Calculated properties

Formula; Space group; Case; Theory; Remark; Result; experiment
monoclinic In2Te2Se; Cc, monoclinic; -; HSE06+SOC; -; "intrinsic Seebeck coefficient along the direction of highest electrical conductivity at 900 K -360 μV/K; Seebeck coefficient α without doping (second most conductive axis, T = 900 K) -664 μV/K; Seebeck coefficient S of the undoped material at 900 K along the principal axis of lowest conductivity -489 μV/K"; -
cubic La3Cu3Bi4; I-43d, cubic; Cu_{i} defect; the study of a defect (r2SCAN+rVV10, against HSE06's band edges); -; "formation energy of the defect with the Fermi level at mid-gap, under growth conditions that favour it 1.40 eV; interstitial formation energy at mid-gap (elemental reference) 1.40 eV"; -
tetragonal W11TeO36; P4mm, tetragonal; -; DFT-HSE06; -; average volume per atom 13.7 A^3/atom; -
monoclinic AgInGa4Te8; C2, monoclinic; at a temperature of 600 K; r2SCAN+rVV10; -; "phonon frequency below which 50% of the heat is carried 24 cm^-1; phonon frequency below which 90% of the heat is carried 52 cm^-1"; -
tetragonal ordered Sn0.1Ge0.3Si0.6; I-4m2, tetragonal; -; PET-MAD-S 1.6 (machine-learned potential); -; wavenumber of the lowest-lying optical phonon at the Brillouin zone centre (negative if imaginary) 67.53 cm^-1; -
tetragonal CdIn2PbP4(001) surface; I-4, tetragonal; -; r2SCAN+rVV10; may be polar; surface formation energy 0.88 J/m2; -
hexagonal Ni2Be3B; P63/mmc, hexagonal; compare: mixture; LDA against the same mixture; -; energy above the competing phase assemblage in the local-density approximation 36 meV atom⁻¹; -
tetragonal CaPu2Te4; I-42d, tetragonal; -; r2SCAN+rVV10; -; "calculated minimum direct band gap 0.54 eV; bandgap calculated with spin–orbit coupling (SOC) 0.32 eV"; -
triclinic C4H10ClNO; P-1, triclinic; -; r2SCAN+rVV10; -; average volume per atom 8.7 A^3/atom; volume = 9.23 Å³/atom (diffraction)
FeTiMoO6; P42nm; -; r2SCAN+U; -; "energy above the convex hull 63 meV atom⁻¹; D_calc 5.02 g/cm^3"; -
Pd5Al3; Pbam; (201) surface, ending in PdAl over Pd; DFT-r2SCAN; -; WF 4.80 eV; -
triclinic CuC10N2H6I4Cl2; P-1, triclinic; -; r2SCAN+rVV10; -; "mean Bader basin volume V_Bader of Cu 11.9 Å³; mean Bader basin volume V_Bader of C 10.4 Å³; mean Bader basin volume V_Bader of N 11.8 Å³; mean Bader basin volume V_Bader of H 6.1 Å³; mean Bader basin volume V_Bader of I 43.5 Å³; mean Bader basin volume V_Bader of Cl 33.2 Å³"; -
monoclinic MoTiSe3Te; Cm, monoclinic; -; rev-vdW-DF2; -; electronic DOS in a window of about ±0.2 eV centered on the Fermi energy 0.690 states/eV per atom; -
monoclinic InSb2S4Cl; C2/m, monoclinic; -; r2SCAN+rVV10; without LO-TO splitting; ω_max(Γ) 326 cm^-1; -
a-N-Si-H (31 at.% Si and 26 at.% H, balance N, ρ = 2.112 g/cm³); -; -; r2SCAN+rVV10; a learned potential made the glass; "Cahill minimum lattice thermal conductivity at 300 K 1.4 W m⁻¹ K⁻¹; high-temperature minimum thermal conductivity (Cahill model) 1.7 W m⁻¹ K⁻¹; v_L 7.39 km/s; shear-wave velocity V_S 4.39 km/s"; -
Gd2O2Te; I4/mmm; -; DFT-r2SCAN; -; incompressibility 82 GPa; -
cubic Ti2OsAl; Fm-3m, cubic; -; DFT-r2SCAN; -; average volume per atom 15.1 A^3/atom; -
CrFe2Ir9; P4/mmm; -; DFT-r2SCAN; -; "elastic stiffness C11 471 GPa; elastic stiffness C12 217 GPa; elastic stiffness C13 225 GPa; elastic stiffness C33 471 GPa; elastic stiffness C44 225 GPa; elastic stiffness C66 232 GPa"; -
orthorhombic ordered MgS0.2Se0.8; Immm, orthorhombic; -; DFT-HSE06; -; "calculated minimum direct energy gap 2.700 eV; hole effective mass (harmonic mean over directions) 0.557 m_0"; -
tetragonal MgZn2BeTe4; I-4, tetragonal; -; DFT-r2SCAN; -; E_form -0.64 eV per atom; -
tetragonal protactinium tetrabromide (PaBr4); I41/amd, tetragonal; -; r2SCAN+rVV10; -; "energy above the convex hull 0.0 meV atom⁻¹; cohesive energy of the solid 4.24 eV per atom; D_calc 5.86 g/cm^3; E_form (SOC) -1.678 eV per atom"; density = 5.9 g/cm³ (298 K), formation enthalpy = -824 kJ/mol, or -1.708 eV/atom (298 K)
Ca2Cu2SbP; P-6m2; -; DFT-r2SCAN; -; "mean Bader basin volume V_Bader of Ca 13.9 Å³; mean Bader basin volume V_Bader of Cu 17.9 Å³; mean Bader basin volume V_Bader of Sb 33.4 Å³; mean Bader basin volume V_Bader of P 28.8 Å³"; -
VMnCoNi; Pmmm; -; DFT-PBEsol; "doubtful; without LO-TO splitting"; ω_max(Γ) 300 cm^-1; -
monoclinic titanium(IV) carbonate (Ti(CO3)2); P21/c, monoclinic; -; r2SCAN+rVV10; -; average volume per atom 10.8 A^3/atom; -
holmium stannate pyrochlore; -; -; DFT-r2SCAN; -; "mean on-site interatomic force constant (IFC) for Ho 181 N/m; mean on-site interatomic force constant (IFC) for Sn 463 N/m; mean on-site interatomic force constant (IFC) for O 214 N/m"; -
copper sulfate (CuSO4); -; ultrathin sheet; HSEsol; -; CBM depth below vacuum 5.71 eV; -
trigonal SrZrWO6; P-31c, trigonal; free holes; HSE06+SOC; -; "thermopower at 300 K for a doping level of 1e+18 cm⁻³ 716 μV/K; thermopower at 300 K for a doping level of 1e+19 cm⁻³ 518 μV/K; thermopower at 300 K for a doping level of 1e+20 cm⁻³ 320 μV/K; thermopower at 300 K for a doping level of 1e+21 cm⁻³ 132 μV/K"; -
tetragonal Pd9Bi2Sb; P4/mmm, tetragonal; -; DFT-r2SCAN; -; "volume-normalised absorption cross-section of a small spherical particle in water over 400–700 nm 14 μm²/μm³; volume-normalised absorption cross-section of a small spherical particle in water over 700–1350 nm 4.2 μm²/μm³"; -
amorphous Ge30Sb15Se37Te18; -; -; r2SCAN with HSE06's shift; "a learned potential made the glass; this method failed a lab check: Tauc gap, between like materials"; calculated optical gap E_opt from Tauc extrapolation 0.904 eV; -
tetragonal CaTi4Rh5; P4/mmm, tetragonal; -; DFT-r2SCAN; -; "D_calc 7.80 g/cm^3; decomposition energy ΔE_d (compound minus competing phases) 10 meV atom⁻¹; cohesive energy of the solid 5.55 eV per atom; D(E_F) 0.73 per eV per atom"; -
GaSbTe; Pnma; (100) surface; r2SCAN+rVV10; -; surface formation energy 0.52 J/m2; -
cubic magnesium silicide (Mg2Si); Fm-3m, cubic; -; DFT-r2SCAN; -; "D_calc 2.00 g/cm^3; decomposition energy ΔE_d (compound minus competing phases) -85 meV atom⁻¹; cohesive energy of the solid 2.90 eV per atom"; density = 1.99 g/cm³ (cubic, 298 K)